At the r²SCAN+rVV10 with HSE06 band edges level, I-42d ZnSnP2(100) on P-4m2 AlInAs2(001) [zincblende (100)], fit 3 (remark: not checked against measurements) shows a valence offset (film less substrate) of -0.05 eV and a conduction offset (film less substrate) of 0.26 eV.

According to r2SCAN, Ge/Nb site exchange in hexagonal GeNb₃S₆ (space group P6₃/mcm) (charge: 0) has an energy to exchange two nearby atoms of 2.74 eV.

According to r²SCAN+rVV10, monoclinic TlCuSnTe₃ (space group P2₁/m) has a field gradient Vzz (Tl) of -3.44 ×10²¹ V/m², a field gradient's asymmetry (Tl) of 0.05, a field gradient Vzz (Cu) of 2.23 ×10²¹ V/m², a field gradient's asymmetry (Cu) of 0.08, a quadrupole coupling size (Cu) of 11.9 MHz and a highest NQR line (Cu) of 5.93 MHz.

At the r2SCAN level, trigonal Cs₂NbF₆ (space group P3̄m1) shows a volume of 19.3 Å³/atom. In the lab, Cs2NbF6 (P-3m1) shows a volume of 19.50 Å³/atom (293 K, diffraction).

According to r2SCAN, Fe2GeS4 (space group I-42m) has a lowest optical phonon at the zone centre (negative if imaginary) of 116.2 cm⁻¹.

According to PBEsol+DMFT at 600 K with U = 7.5 eV and no U on the anions, cubic perovskite SrFeO3 (space group Pm-3m) (u: 7.5, double counting: following, bands: pbesol, kelvin: 600) has a magnetic ions' share of the states at the poorer edge of the gap by DMFT, taken as 0 if there is no gap or a wide band sets it of 0.00 %.

According to r²SCAN+rVV10 shifted to the HSE06 gap, alumohydrocalcite (CaAl₂(CO₃)₂(OH)₄·4H₂O) has an onset of direct absorption at 1 per μm of 7.92 eV, a theoretical onset above band gap of 0.66 eV, an onset of direct absorption at 10 per μm of 8.57 eV, a direct absorption at 589 nm of 0.00 per μm and an efficiency of an ideal solar cell 0.5 μm thick by direct absorption of 0.0 %.

At the r2SCAN level, cubic U₄Re₇Si₆ (space group Im3̄m) shows an electrons per atom (filled shells, U 6d) of 3.2, a band centre from the Fermi level (filled shells, U 6d) of -3.50 eV, an electrons per atom (filled shells, U 5f) of 2.9, a band centre from the Fermi level (filled shells, U 5f) of -1.11 eV, an electrons per atom (filled shells, Re 5d) of 5.9 and a band centre from the Fermi level (filled shells, Re 5d) of -2.53 eV.

At the r²SCAN+rVV10 level, the TiC(001) (rock salt type)/Re(0001) interface shows a work of separation of 3.80 J/m², a work of adhesion (at most twice the metal's surface energy) of 3.80 J/m², a contact angle of 79.3 degrees and a spacing of 1.64 Å.

At the r²SCAN+DMFT at 600 K with a fixed double counting level, orthorhombic YMnC₂ (space group Amm2) (double counting: fixed, bands: r2scan, kelvin: 600) shows a magnetic ions' share of the states at the poorer edge of the gap by DMFT, taken as 0 if there is no gap or a wide band sets it of 0.00 %.

At the r2SCAN level, tetragonal Pt₁₂Zn₃Al (space group P4/mmm) shows a theoretical band gap of 0.00 eV.

At the r2SCAN level, orthorhombic CuZrTiO₅ (space group P2₁2₁2₁) shows a percent change of axes for 1 percent of volume (a) of 0.22, a percent change of axes for 1 percent of volume (b) of 0.31 and a percent change of axes for 1 percent of volume (c) of 0.48.

According to r2SCAN, orthorhombic CaCuZn (space group Imm2) has a reflectance (450 nm) of 65 %, a reflectance (550 nm) of 71 %, a reflectance (633 nm) of 70 % and a reflectance (650 nm) of 69 %.

At the r2SCAN level, monoclinic Ag₂ZnAsSeS₃ (space group Cc) shows a density of states within about 0.4 eV of the Fermi level of 0.319 states/eV per atom and an energy relative to the P1 order of -3.076 meV/atom.

At the r²SCAN+rVV10 level, Ca3PdBi3 (space group C2/m) shows a states at the Fermi level per eV per atom of its element (Ca 3d) of 0.21, a states at the Fermi level per eV per atom of its element (Pd 4d) of 0.29, a states at the Fermi level per eV per atom of its element (Bi 6s) of 0.023 and a states at the Fermi level per eV per atom of its element (Bi 6p) of 0.47.

At the r²SCAN+rVV10 level, the (010) facet of orthorhombic Ag₂ZnSnTe₂S₂ (space group Fmm2) (terminated by Te over 2 Ag) shows a work function of 5.11 eV.

According to r2SCAN, the (111) facet of cubic TmNi₄Cd (space group F4̄3m) (terminated by 3 Ni over Tm) has a work function of 4.81 eV.

At the r²SCAN with HSE06 band edges level, Ni(Zn) in brannerite-type zinc metavanadate shows a zero phonon line (electron capture at charge +1) of 2.74 eV, a relaxation energy (electron capture at charge +1) of 0.75 eV, a mean phonon energy (electron capture at charge +1) of 75 meV, an emission peak if radiative (electron capture at charge +1) of 1.99 eV and an emission width at 300 K (electron capture at charge +1) of 0.59 eV.

According to r2SCAN, monoclinic rubidium thiobarbiturate (space group C2/m) has a nearest neighbours (N–H) of 1.04 Å, a nearest neighbours (C–H) of 1.08 Å, a nearest neighbours (C–O) of 1.26 Å, a nearest neighbours (C–N) of 1.35 Å, a nearest neighbours (C–S) of 1.69 Å and a nearest neighbours (Rb–O) of 2.96 Å.

According to r²SCAN with HSE06 band edges, C(O) in beta-lithium orthophosphate (site 4b at 0.21 0.69 0.4, in the growth that favours it most) has a formation energy with Fermi level in mid gap of 4.13 eV.

According to r²SCAN+rVV10, monoclinic VTeS₂ (space group P2/m) has a states at Fermi level with spin-orbit coupling of 0.39 per eV per atom.

According to r2SCAN, Ta2FeAl3 (space group P63/mmc) has a formation energy of -0.37 eV/atom.

At the r²SCAN+rVV10 level, a 2D form of Sb₂S₂Te (two layers, turned 180°, S over S) shows a theoretical smallest direct gap of 1.229 eV.

At the r2SCAN level, tetragonal Pd₄Pt₄Bi (space group I4/mmm) shows a states at the Fermi level per eV per atom of its element (Pd 4d) of 0.75, a states at the Fermi level per eV per atom of its element (Pt 5d) of 1.15, a states at the Fermi level per eV per atom of its element (Bi 6s) of 0.16 and a states at the Fermi level per eV per atom of its element (Bi 6p) of 0.17.